First-principles data

We ran DFT (PBEsol) on Heusler LuCu2In (Fm-3m) (at 10 GPa) and found that its lowest optical-branch frequency at the BZ center (negative for an imaginary mode) is 152.1 cm^-1. When Zn<sub>4</sub>KP<sub>3</sub> (R-3m) is calculated with r2SCAN meta-GGA, the V/N is 19.9 Å3/atom. Experimentally, it has a volume of 20.19 Å³/atom (200 K, diffraction). We ran r2SCAN+rVV10 on ZnGaON (P3m1) and found that its mass density is 5.98 g/cm³ and its E<sub>coh</sub> is 4.29 eV/atom. We ran r2SCAN meta-GGA on NaPtSb (P4/nmm) (no spin) and found that its calculated bandgap energy is 0.00 eV. When B1 magnesium selenide is calculated with r2SCAN meta-GGA, the harmonic average of the effective mass of holes over crystal directions is 0.403 m0. When zinc manganite (I4<sub>1</sub>/amd) is calculated with r2SCAN+U, the mass density is 5.24 g/cm³ and the ΔE vs. competing phases is -33 meV atom⁻¹. In experiments on it, the density is 5.18 g/cm³ (hetaerolite). We ran SevenNet-0 (machine-learned potential) on a neutral lattice vacancy in hexagonal-diamond germanium (P6<sub>3</sub>/mmc) (48-atom cell, from the pure elements) and found that its ΔE<sub>f</sub> is 1.01 eV. Experiment gives Ge (diamond cubic, Fd-3m) a vacancy formation energy of 2 eV (approximate, charged vacancies, quenching). We ran HSE06 hybrid DFT on half-Heusler TiCoSb (F-43m) (at 6 GPa) and found that its calculated bandgap energy is 1.48 eV. When Li2ZrTeO6 (R3) is calculated with r2SCAN meta-GGA, the mass density is 5.09 g/cm³, the ΔE vs. competing phases is -2 meV atom⁻¹ and the E<sub>coh</sub> is 5.12 eV/atom. We ran DFT-LDA on PbSc<sub>3</sub>C (Pm-3m) and found that its density of electronic states g(E) within roughly 0.2 eV on either side of the Fermi level is 0.485 states/eV per atom. We ran G₀W₀@r2SCAN on gamma-MnO2 (C2/m) (start: r²SCAN) and found that its G0W0 quasiparticle band gap (r2SCAN starting point) is 1.53 eV, its G0W0/r2SCAN lowest spin-allowed direct bandgap is 1.77 eV and its VBM spin splitting from G0W0 with an r2SCAN starting point is 0.41 eV. Measurements on MnO2 (β, P42/mnm) find a band gap of 0.26 eV. When La<sub>2</sub>ON (R-3m) is calculated with r2SCAN meta-GGA, the net spin moment is 0.00 Bohr magnetons per atom. When NaCaAs (P4/nmm) is calculated with r2SCAN meta-GGA, the mass density is 3.11 g/cm³, the ΔE vs. competing phases is 28 meV atom⁻¹ and the E<sub>coh</sub> is 3.03 eV/atom. We ran r2SCAN meta-GGA on CuYTe<sub>2</sub> (P3m1) and found that its hydrostatic piezoelectric strain constant is 2.8 pC/N, its lowest eigenvalue of the piezoelectric strain tensor d<sub>3jk</sub> (field along polar axis 3) is -0.1 pC/N, its maximum shear-mode piezoelectric charge coefficient is 8.2 pC/N and its maximum thickness-shear mode (TSM) coupling k² is 1.0 %. We ran r2SCAN meta-GGA on calcite-type scandium borate and found that its self-trapped hole (STH) binding energy is 0.73 eV and its self-trapped hole level depth is 1.99 eV. We ran HSEsol on rock-salt BaTe (Fm-3m) (+0.75% uniaxial strain along [110]) and found that its calculated lowest direct bandgap is 2.584 eV. When TaRuRhTi (P4mm) is calculated with r2SCAN meta-GGA, the basal-plane ρλ is 9.314 10⁻¹⁶ Ω m² and the ρ × λ parallel to the c axis is 7.327 10⁻¹⁶ Ω m². We ran HSE06 hybrid DFT on Zr<sub>2</sub>Li<sub>3</sub>NaN<sub>4</sub> (P-3m1) and found that its calculated bandgap energy is 2.63 eV. When trigonal UBe14C8 (P-3m1) is calculated with the learned potential PET-OMATPES, at its own relaxed structure and not DFT's, the equilibrium volume predicted by a machine-learned interatomic potential is 7.39 Å3/atom, the MLFF-predicted E<sub>form</sub> after MLFF relaxation is -0.288 eV/atom and the machine-learned force field energy above the hull of competing phases at MLFF-optimised geometries is 18 meV atom⁻¹. We ran HSE06 hybrid DFT on Ba<sub>2</sub>NF (I4<sub>1</sub>/amd) and found that its calculated bandgap energy is 1.16 eV. When Tc<sub>2</sub>TiBa<sub>3</sub>O<sub>9</sub> (P4/mmm) is calculated with r2SCAN linear response, Monte Carlo, the Néel point calculated by the linear-response method is 660 K. We ran r2SCAN meta-GGA on Ru2TiSb (I4/mmm) and found that its heat of formation is -0.50 eV/atom. We ran r2SCAN meta-GGA on ScI3Cl2 (C2/c) and found that its high-frequency dielectric constant is 4.73. We ran PBEsol+DMFT at 600 K with a fixed double counting, paramagnetic on V5S4 (I4/m) (double counting: fixed, kelvin: 600) and found that its DMFT gap in the paramagnetic phase is 0.0 eV, its effective mass enhancement from dynamical mean-field theory is 1.3, its Sommerfeld coefficient γ per formula unit from DMFT is 18.8 mJ/(mol K²), its largest long-time local moment (z component, paramagnetic DMFT) is 0.2 Bohr magnetons and its max. local √⟨m_z²⟩ (DMFT) is 1.86 Bohr magnetons. We ran DFT (PBEsol) on HgCd<sub>3</sub>S<sub>2</sub>Se<sub>2</sub> (Pmm2) (+1.5% biaxial strain in the (100) plane) and found that its total energy per atom referenced to zero strain is 2.876 meV atom⁻¹ and its half-trace of the in-plane stress tensor (compression negative) is 1.248 GPa. When CrTeI (I4<sub>1</sub>md) (transition: Curie) is calculated with r2SCAN+rVV10 fit to orders, the Curie–Weiss temperature Θ<sub>CW</sub> from exchange parameters fitted to magnetic orderings is 521 K, the spin-wave bandwidth (total-energy mapping method) is 151 meV and the spin-wave stiffness D from energy mapping is 127 meV Å². When BC<sub>2</sub>N (P3m1) is calculated with HSE06 hybrid DFT, the calculated smallest direct gap is 7.38 eV. We ran HSE06 hybrid DFT on copper cadmium germanium sulfide (Pc) and found that its calculated bandgap energy is 1.70 eV. Experiment gives Cu2CdGeS4 (Pmn21) a band gap of 2.04 eV (powder, external quantum efficiency edge). We ran r2SCAN+rVV10 on CeB<sub>2</sub>C<sub>2</sub> (P4/mbm) and found that its mass density is 5.66 g/cm³, its ΔE vs. competing phases is -37 meV atom⁻¹, its E<sub>coh</sub> is 6.99 eV/atom and its DOS at the Fermi level is 0.50 per eV per atom. When CsCl-type YMg (+1.6% uniaxial strain along [110]) is calculated with DFT (PBEsol), the lowest optical-branch frequency at the BZ center (negative for an imaginary mode) is 222.5 cm^-1, the electron-phonon coupling constant λ is 0.506 and the electronic mean free path ℓ at 300 K is 2.707 nm. When TiIr<sub>2</sub>W (P4/mmm) is calculated with DFT (PBE), the density of electronic states g(E) within roughly 0.2 eV on either side of the Fermi level is 0.846 states/eV per atom and the average electron speed at the Fermi level is 4.096 10⁵ m/s. When GdMgAu2 (Fm-3m) is calculated with r2SCAN+rVV10 (remark: the magnetic order is undecided), the site magnetic moment (max.) is 7.09 Bohr magnetons, the saturation magnetic polarisation J<sub>s</sub> is 0.00 T, the spin polarization ratio at the Fermi energy (absolute value) is 0.0 % and the energy of the lowest non-ferromagnetic order relative to the ferromagnetic state is -2 meV per magnetic atom.